Calculations on Co7Fe (space group #225) with DFT (r2SCAN) yield a bulk modulus of 205 GPa.
As measured, MgSe (Fm-3m) has a bulk modulus of 62.8 GPa (powder, energy-dispersive X-ray diffraction under pressure). With DFT (r2SCAN), we obtain for rock-salt MgSe (space group Fm-3m) a bulk modulus of 66 GPa.
Calculations on Au2NiSr8 (space group #12) with DFT (r2SCAN) yield a bulk modulus of 21 GPa.
With DFT (r2SCAN), we obtain for Mg2[B2O4(OH)](OH) (space group P21/c) a bulk modulus of 108 GPa.
With DFT (r2SCAN), we obtain for ReCa4N4 (space group #2) a bulk modulus of 93 GPa.
With DFT (r2SCAN), we obtain for AuCu6Pd (space group #187) a bulk modulus of 164 GPa.
Calculations on Al4Fe5V (space group #123) with DFT (r2SCAN) yield a bulk modulus of 160 GPa.
Calculations on InNi6Sb (space group #25) with DFT (r2SCAN) yield a bulk modulus of 183 GPa.
Calculations on In2TeSe (space group #99) with MACE-MPA-0 (machine-learned potential) yield a bulk modulus of 29 GPa.
Measurements on VO2 (monoclinic M1, P21/c) find a bulk modulus of 194 GPa (single crystal, 300 K, single-crystal XRD equation of state). With r2SCAN+U, we obtain for vanadium(IV) oxide (space group #141) a bulk modulus of 171 GPa.
With DFT (r2SCAN), we obtain for Bi2GaZr6 (space group #189) a bulk modulus of 107 GPa.
Measurements on LiCoO2 (R-3m) find a bulk modulus of 141 GPa (layered rhombohedral (O3), powder, 300 K, high-pressure synchrotron XRD). With r2SCAN0, Reuss's bound, as under hydrostatic pressure, we obtain for layered lithium cobalt dioxide (space group #166) a bulk modulus of 170 GPa.
Calculations on Sr2TiIrO6 (space group C2/m) (on the lattice of Sr2HfIrO6) with DFT (r2SCAN) yield a bulk modulus of 139 GPa.
Calculations on LaPd4Au (space group F-43m) with DFT (r2SCAN) yield a bulk modulus of 134 GPa.
Calculations on InAgBr4 (space group #112) with r2SCAN+rVV10 yield a bulk modulus of 12 GPa.
Calculations on LaK2RbI6 (space group #146) with MACE-MPA-0 (machine-learned potential) yield a bulk modulus of 9 GPa.